DFT results

When Ti4CuGa5 [P4/m, No. 83] is calculated with DFT (r2SCAN), the free-carrier plasma frequency is 3.06 eV, the √⟨v_F²⟩ is 2.98 ×10⁵ m/s, the ρ·λ is 16.8 ×10⁻¹⁶ Ω m², the minimum plasma frequency is 2.94 eV, the plasma frequency along the direction where it is highest is 3.11 eV and the product of resistivity and electron mean free path along the most favourable axis is 15.4 ×10⁻¹⁶ Ω m².

We ran optB88-vdW on Sc3In2Al2N7 [R-3m, No. 166] and found that its calculated min. direct gap is 1.226 eV.

We ran DFT (r2SCAN) on Sc2IrAgC [P4/mmm, No. 123] and found that its G is 77.5 GPa, its modulus of elasticity is 197 GPa, its Poisson's ratio ν is 0.27, its volumetric mass density is 8.16 g/cm^3, its bulk modulus (K) is 133 GPa and its A_U is 1.4.

When B1 TaC (-0.8% biaxial strain parallel to (001)) is calculated with DFT (r2SCAN), the electronic DOS in a window of about ±0.2 eV centered on the Fermi energy is 0.292 states/eV per atom, the mean Fermi velocity ⟨v_F⟩ is 10.26 10⁵ m/s, the strain energy is 4.041 meV per atom and the average of the two in-plane principal stresses (tension taken as positive) is -7.317 GPa.

When TiNbCu4Al2 [P4/mmm] (+2% biaxial strain in the (001) plane) is calculated with DFT (r2SCAN), the average volume per atom is 13.9 Å³/atom.

We ran DFT (r2SCAN) on YPd6Ga4 [P-6m2, No. 187] and found that its bandwidth of hyperbolic dispersion is 0.00 eV and its mean imaginary dielectric constant ε₂ due to interband transitions at wavelengths of 800 to 2500 nm is 36.

When CuNpCl5 [C2/c, No. 15] is calculated with hybrid DFT (HSE06), the calculated minimum direct band gap is 1.83 eV.

When CaAuScS3 [Cmcm, No. 63] is calculated with hybrid DFT (HSE06), the calculated band-gap energy is 2.48 eV.

When Rb3NdTb2Se6 [C2/m, No. 12] is calculated with r2SCAN+rVV10, the b-axis electron effective mass is 0.46 m₀, the electron effective mass along a is 0.47 m₀ and the m_e* (⊥ ab) is 0.70 m₀.

We ran r2SCAN+U and r2SCAN on MgNiO3 [R-3, No. 148] and found that its centre wavenumber of the strongest Raman band is 692 1/cm, its integrated intensity of the strongest Raman line as a percentage of the total is 35, its scattering efficiency per unit path length and solid angle of the strongest Raman peak is 2700 ×10⁻⁹ per cm per sr, its Raman efficiency summed over all modes is 7700 ×10⁻⁹ per cm per sr and its ⟨ε_∞⟩ is 6.97.

When MgSc2HfO6 [R3] is calculated with DFT-PBEsol, the min. optical phonon freq. at Γ (imag. as negative) is 172.5 1/cm, the mean clamped-ion dielectric constant is 4.429, the n_∞ (orientational average) is 2.105 and the Δn (n_e − n_o) is -0.070.

When Fe3Pt7 [C2/m] is calculated with DFT (r2SCAN), the E_form is -0.27 eV atom⁻¹.

We ran DFT (r2SCAN) on SrPdO3 [Pnma, No. 62] and found that its effective electron mass in the c direction is 1.7 m₀, its electron effective mass along a is 2.0 m₀ and its b-axis electron effective mass is 2.2 m₀.

When MgGeAs2 [P-4m2, No. 115] is calculated with MN12-SX, the calculated band-gap energy is 0.00 eV.

When Ca2ScPt7As3 [I-4m2, No. 119] is calculated with DFT (r2SCAN), the real part of the relative permittivity at 633 nm is -2.3 and the optical dielectric constant (imaginary part, 633 nm) is 22.

When BaAg2GeSe3S [P1] is calculated with r2SCAN+rVV10 and r2SCAN (remark: signs depend on the cell's orientation), the piezoelectric strain constant d21 is 2.8 pC/N, the piezoelectric strain constant d22 is -5.3 pC/N, the piezoelectric strain constant d23 is 1.0 pC/N, the piezoelectric strain constant d24 is 2.5 pC/N, the piezoelectric strain constant d25 is 0.0 pC/N and the piezoelectric strain constant d26 is -1.8 pC/N.

When LiAgMnI4 [I-4, No. 82] is calculated with hybrid DFT (HSE06), the magnitude of the largest Mn magnetic moment within atomic spheres is 4.54 Bohr magnetons.

We ran DFT (r2SCAN) on NiIr2Pt [Pmm2, No. 25] and found that its CIELAB lightness L* is 89, its CIELAB a* (+ red, − green) is 1, its b* coordinate in CIELAB colour space is 1 and its metric chroma C*_ab is 2.

When ThCuSi [P-6m2, No. 187] is calculated with DFT (r2SCAN), the net magnetization is 0.11 T and the spin polarization ratio at the Fermi level is -34 %.

We ran r2SCAN+U on Cu3ZnV4O14 [P1, No. 1] and found that its Bader partial charge averaged over Cu sites is 1.32 e, its Bader partial charge averaged over Zn sites is 1.44 e, its Bader partial charge averaged over V sites is 2.31 e and its Bader partial charge averaged over O sites is -1.05 e.

When MnVCl4 [Imma, No. 74] is calculated with r2SCAN+U, the largest local spin moment inside an integration sphere is 4.50 Bohr magnetons and the E(best non-AM order) − E(best AM order) is -1.4 meV per magnetic atom.

We ran vdW-DF3-opt2 on YHO [R-3m] and found that its average volume per atom is 12.6 Å³/atom.

We ran DFT-PBEsol on Mo2CrNiN [P4/mmm, No. 123] and found that its volumetric mass density is 8.748 g/cm^3, its mean nearest-neighbor separation is 2.095 Å, its a-axis length is 4.021 Å, its c lattice constant is 3.718 Å and its average nearest-neighbor distance at the 12-coordinate Ni site is 2.773 Å.

When Sr3CdBr6Cl2 [C2/m, No. 12] is calculated with r2SCAN+rVV10 shifted to the HSE06 gap, the direct absorption onset at α = 1 μm⁻¹ is 4.62 eV, the calculated E_onset − E_g is 0.20 eV, the direct absorption onset at α = 10 μm⁻¹ is 5.27 eV, the direct contribution to the absorption coefficient at 589 nm is 0.00 per μm and the ideal solar cell efficiency η (thickness L = 0.5 μm, direct absorption) is 0.0 %.

We ran hybrid DFT (HSE06) on LiLa2RuO6 [P21/c] (+1.2% biaxial strain in the (001) plane) and found that its magnetic moment is 0.30 μ_B/atom.

We ran GW (G0W0 from r2SCAN) on LiSi2N3 [Cmc21, No. 36] and found that its calculated band-gap energy is 7.44 eV. Experimentally, it has an optical gap of 6.4 eV (the energy of exciton creation, at an unstated temperature, by diffuse reflectance).

We ran DFT (r2SCAN) on BaAuAl2 [Cmcm] and found that its real part of the relative permittivity at 633 nm is -0.56 and its optical dielectric constant (imaginary part, 633 nm) is 13.

When CuAuSe2S2 [P21/m, No. 11] is calculated with DFT (r2SCAN), the elastic constant C46 is 5.7 GPa.

We ran DFT (r2SCAN) on SrGa2Sn4 [Cmmm, No. 65] and found that its magnitude of e²qQ/h at the Ga site is 6.10 MHz and its highest-frequency Ga NQR line is 3.23 MHz.

We ran DFT (r2SCAN) on Ca2ZnN [Cmcm] and found that its free-carrier plasma frequency is 3.21 eV, its √⟨v_F²⟩ is 4.88 ×10⁵ m/s, its ρ·λ is 26.4 ×10⁻¹⁶ Ω m², its minimum plasma frequency is 0.58 eV, its plasma frequency along the direction where it is highest is 4.26 eV and its product of resistivity and electron mean free path along the most favourable axis is 17.8 ×10⁻¹⁶ Ω m².

When Ba2Pd6ZnAs [C2/m, No. 12] is calculated with DFT (r2SCAN), the CIELAB lightness L* is 76, the CIELAB a* (+ red, − green) is -1, the b* coordinate in CIELAB colour space is -1 and the metric chroma C*_ab is 2.

We ran DFT (r2SCAN) on NbSe4 (210) [P4/mcc, No. 124] and found that its work function Φ is 4.64 eV.